DFT results

strontium nickel silicide SrNi$_2$Si [Pmmn, #59] by r²SCAN => vibrational entropy (50 K) 11.6 J/(mol K), vibrational entropy (100 K) 39.6 J/(mol K), vibrational entropy (200 K) 88.8 J/(mol K), vibrational entropy (298 K) 124.0 J/(mol K), vibrational entropy (600 K) 190.4 J/(mol K), vibrational entropy (1000 K) 240.8 J/(mol K)
EuMo(PO$_4$)$_2$ [P$\bar{1}$, #2] by r2SCAN+U => energy above hull 8 meV/atom, states at Fermi level 0.57 per eV per atom, unenhanced Sommerfeld coefficient 16.2 mJ/(mol K²), density 4.71 g/cm³
TmRhIn intermetallic [P$\bar{6}$2m, #189] by r²SCAN => energy above hull 8 meV/atom, states at Fermi level 0.56 per eV per atom, unenhanced Sommerfeld coefficient 3.96 mJ/(mol K²), density 10.49 g/cm³
nickel thallium selenide Ni$_3$Tl$_2$Se$_2$ [R$\bar{3}$m, #166] by PBEsol+DMFT => electronic heat capacity coefficient γ 18.634 mJ/(mol K²)
Sc$_2$Zn$_2$Al intermetallic [Immm, #71] by r²SCAN => energy above hull 82 meV/atom, cohesive energy 3.29 eV/atom, states at Fermi level 0.86 per eV per atom, unenhanced Sommerfeld coefficient 10.15 mJ/(mol K²), density 4.44 g/cm³
barium pyrovanadate (Ba$_2$V$_2$O$_7$) [P$\bar{1}$, #2] by r²SCAN => isochoric heat capacity (50 K) 55 J/(mol K), isochoric heat capacity (100 K) 110 J/(mol K), isochoric heat capacity (200 K) 175 J/(mol K), isochoric heat capacity (298 K) 210 J/(mol K), isochoric heat capacity (600 K) 252 J/(mol K), isochoric heat capacity (1000 K) 265 J/(mol K)
yttrium orthoaluminate (YAlO$_3$) [Pnma, #62] by r2SCAN, harmonic => vibrational entropy at 298 K by r2SCAN 76.5 J/(mol K), highest phonon at Γ without the LO shift by r2SCAN 737 cm⁻¹, most imaginary phonon (negative, or 0 if there is none) by r2SCAN 0 cm⁻¹, lowest optical phonon at Γ (negative if imaginary) by r2SCAN 130 cm⁻¹, mean phonon frequency by r2SCAN 406 cm⁻¹, zero-point energy by r2SCAN 75.5 meV per atom
La$_8$AuSn$_2$ intermetallic [C2/m, #12] by r²SCAN => energy above hull 51 meV/atom, cohesive energy 4.29 eV/atom, states at Fermi level 1.01 per eV per atom, unenhanced Sommerfeld coefficient 26.2 mJ/(mol K²), density 7.01 g/cm³, formation energy with spin-orbit coupling -0.537 eV/atom
TaCo6Ti5 [Cmmm], at 5 GPa by PBEsol+DMFT => electronic heat capacity coefficient γ 58.91 mJ/(mol K²)
amorphous Ta55Hf27Al18 oxide by r2SCAN+rVV10 (remark: a learned potential made the glass) => vibrational entropy at 300 K 2.33 k_B per atom, zero-point energy 73.8 meV/atom
palladium bismuth telluride Pd$_2$BiTe [P$\bar{6}$m2, #187] by PBEsol+DMFT => electronic heat capacity coefficient γ 4.156 mJ/(mol K²)
MgGa2SiAs4 [I-42m] by r²SCAN => isochoric heat capacity (50 K) 49.6 J/(mol K), isochoric heat capacity (100 K) 107.2 J/(mol K), isochoric heat capacity (200 K) 163.2 J/(mol K), isochoric heat capacity (298 K) 180.8 J/(mol K), isochoric heat capacity (600 K) 194.4 J/(mol K), isochoric heat capacity (1000 K) 197.6 J/(mol K)
Ca$_2$AgAtO$_6$ [R3, #146] by r²SCAN => energy above hull 56 meV/atom, states at Fermi level 0.06 per eV per atom, unenhanced Sommerfeld coefficient 1.4 mJ/(mol K²), density 5.71 g/cm³, formation energy with spin-orbit coupling -1.428 eV/atom
niobium technetium carbide Nb$_{15}$TcC$_{16}$ [Im$\bar{3}$m, #229], temperature: 300 by self-consistent phonons (a learned potential corrected by r2SCAN, on DFT's structure as the potential relaxed it when warm) => vibrational entropy at 300 K by SCPH in a potential corrected to r2SCAN 608 J/(mol K), anharmonicity σ, without zero-point motion, at 300 K by SCPH in a potential corrected to r2SCAN 0.26
Nd$_2$Co$_2$SiC [Immm, #71] by r²SCAN => energy above hull 0.0 meV/atom, states at Fermi level 0.35 per eV per atom, unenhanced Sommerfeld coefficient 4.92 mJ/(mol K²), density 6.97 g/cm³, net moment without 4f moments 0.00 μB per formula unit
lead titanate (PbTiO$_3$) [R$\bar{3}$, #148] by r2SCAN+rVV10, harmonic, at constant volume => harmonic heat capacity at 298 K by r2SCAN 98.5 J/(mol K); vs measured: PbTiO3 (macedonite, P4mm): heat capacity 104.4 J/(mol K) (298.15 K)
LaIrCo$_2$ intermetallic [R$\bar{3}$m, #166], lattice fixed to that of LaFeCo$_2$ by PBEsol+DMFT => electronic heat capacity coefficient γ 62.16 mJ/(mol K²)
SrPtZn$_4$ intermetallic [P$\bar{6}$m2, #187] by r²SCAN => energy above hull 44 meV/atom, cohesive energy 2.67 eV/atom, states at Fermi level 0.51 per eV per atom, unenhanced Sommerfeld coefficient 7.14 mJ/(mol K²), density 8.23 g/cm³, formation energy with spin-orbit coupling -0.429 eV/atom
SrNi$_2$Sn$_2$ intermetallic [P4/nmm, #129] by r²SCAN => energy above hull 22 meV/atom, cohesive energy 3.93 eV/atom, states at Fermi level 0.57 per eV per atom, unenhanced Sommerfeld coefficient 6.65 mJ/(mol K²), density 7.09 g/cm³, formation energy with spin-orbit coupling -0.403 eV/atom
WTiCN [R3m, #160], under an applied pressure of 7.5 GPa by PBEsol+DMFT => electronic heat capacity coefficient γ 3.060 mJ/(mol K²)
Co3Ni5 [I-4m2], on the lattice of Rh3Ni5 by PBEsol+DMFT => electronic heat capacity coefficient γ 313.20 mJ/(mol K²)
Y$_2$TiCu$_6$ intermetallic [P6/mmm, #191] by PBEsol+DMFT => electronic heat capacity coefficient γ 18.324 mJ/(mol K²)
ThPSe [P4/nmm, #129] by r²SCAN => energy above hull 53 meV/atom, cohesive energy 5.59 eV/atom, states at Fermi level 0.20 per eV per atom, unenhanced Sommerfeld coefficient 1.41 mJ/(mol K²), density 8.07 g/cm³, formation energy with spin-orbit coupling -1.631 eV/atom
hexagonal lanthanum oxide (La2O3) [P$\bar{3}$m1, #164] by r²SCAN => lowest optical phonon at the zone centre (negative if imaginary) 102.0 cm⁻¹, mean linear thermal expansion coefficient at 300 K 13.29 10⁻⁶/K, thermal expansion coefficient across the c axis at 300 K 11.28 10⁻⁶/K, thermal expansion coefficient along the c axis at 300 K 17.29 10⁻⁶/K, mean Grüneisen parameter at 300 K 2.105, heat capacity at constant pressure at 300 K 110.50 J/(mol K); vs measured: linear thermal expansion coefficient 12 10⁻⁶/K (298 to 1273 K), linear thermal expansion coefficient 11.9 10⁻⁶/K (hexagonal), heat capacity 108.8 J/(mol K) (298.15 K, evaluated compilation)
thallium manganese fluoride (TlMnF$_3$) [Pm$\bar{3}$m, #221], element: Tl by harmonic phonons (r2SCAN, with PBEsol+U's Born charges) => ratio of the lowest phonon gap's upper edge to its lower (1 if there is no gap) by r2SCAN 1.04, zero-point energy by r2SCAN 32.7 meV per atom, vibrational entropy at 298 K by r2SCAN 181.5 J/(mol K), harmonic heat capacity at 298 K by r2SCAN 115.0 J/(mol K), mean frequency of Tl's vibrations by r2SCAN 47 cm⁻¹, mean force constant of Tl by r2SCAN 33 N/m
BaRhAl intermetallic [Pnma, #62] by r²SCAN => energy above hull 267 meV/atom, cohesive energy 4.20 eV/atom, states at Fermi level 0.62 per eV per atom, unenhanced Sommerfeld coefficient 4.41 mJ/(mol K²), density 5.73 g/cm³
SiMgO$_x$N$_y$ glass (Si:Mg = 53:47, O:N = 59:41) by r2SCAN+rVV10 (remark: a learned potential made the glass) => vibrational entropy at 300 K 1.64 k_B per atom, zero-point energy 94.1 meV/atom
iridium tungsten telluride Ir$_2$WTe$_6$ [P$\bar{1}$, #2] by PET-MAD, harmonic, at constant volume, on a structure that the potential relaxed and DFT didn't => harmonic heat capacity at 298 K by a learned potential 216.9 J/(mol K)
cesium copper manganese telluride CsCu$_2$Mn$_3$Te$_6$ [C2/m, #12] by r2SCAN+rVV10 => energy above hull 17 meV/atom, cohesive energy 3.39 eV/atom, states at Fermi level 0.38 per eV per atom, unenhanced Sommerfeld coefficient 10.8 mJ/(mol K²), density 6.14 g/cm³, formation energy with spin-orbit coupling -0.516 eV/atom
WC-type ruthenium monoboride (RuB) by PET-OMAD-S (machine-learned potential) => lowest optical phonon at the zone centre (negative if imaginary) 567.2 cm⁻¹, mean linear thermal expansion coefficient at 300 K 5.500 10⁻⁶/K, thermal expansion coefficient across the c axis at 300 K 5.642 10⁻⁶/K, thermal expansion coefficient along the c axis at 300 K 5.214 10⁻⁶/K, mean Grüneisen parameter at 300 K 1.595, heat capacity at constant pressure at 300 K 37.34 J/(mol K)
Ba$_2$SrCaRh intermetallic [P4/mmm, #123] by r²SCAN => energy above hull 83 meV/atom, cohesive energy 2.81 eV/atom, states at Fermi level 0.58 per eV per atom, unenhanced Sommerfeld coefficient 6.85 mJ/(mol K²), density 3.83 g/cm³
1T-titanium diselenide (TiSe2) by PBEsol+DMFT => electronic heat capacity coefficient γ 1.593 mJ/(mol K²)